First-principles data

Sc2NiPd [Fm-3m]
functional: DFT (LDA)
calculated band-gap energy: 0.00 eV

antifluorite K2O [Fm-3m]
functional: DFT (LDA)
calculated band-gap energy: 2.02 eV

berlinite (AlO4P) [#152]
functional: DFT-HSE06
calculated band-gap energy: 7.72 eV
experiment: AlO4P (phase not stated): optical gap 8.1 eV

BaSe3 (barium selenide) [#113], (001) in-plane biaxial strain of +2.25%, no out-of-plane cell relaxation
functional: mBJ
calculated band-gap energy: 1.61 eV
experiment: unstrained BaSe3 (P-421m): band gap 1.6 eV (powder, optical absorption edge)

Li5OP [#12]
functional: DFT-HSE06
calculated band-gap energy: 2.24 eV

Rb2Zn3Te4 (rubidium zinc telluride) [#21]
functional: DFT-HSE06
calculated band-gap energy: 2.25 eV

InTeI [P21/c]
functional: DFT-HSE06
calculated band-gap energy: 2.41 eV

Cu4HfS4 [I-42m]
functional: DFT-HSE06
calculated band-gap energy: 2.91 eV

intermetallic Cs3Au3Bi2 [#166]
functional: DFT-HSE06
calculated band-gap energy: 1.63 eV

HfOs3B4 (hafnium osmium boride) [#176]
functional: DFT-r2SCAN
calculated band-gap energy: 0.00 eV

SrGaSnH (strontium gallium tin hydride) [#156], +4.5% uniaxial deformation along [0001], cell otherwise fixed
functional: HSE06@PBE
calculated band-gap energy: 0.91 eV

Cl3Na4PZn [#194]
functional: DFT-HSE06
calculated band-gap energy: 2.50 eV

Cl3I [#2]
functional: DFT-HSE06
calculated band-gap energy: 2.58 eV

AtHfN [#59]
functional: DFT-HSE06
calculated band-gap energy: 1.94 eV

cubic O3SrTi [#221]
functional: rev-vdW-DF2
calculated band-gap energy: 1.85 eV
experiment: band gap 3.2 eV (cubic perovskite)

Ta2HfC3 [I4/mmm]
functional: WC
calculated band-gap energy: 0.00 eV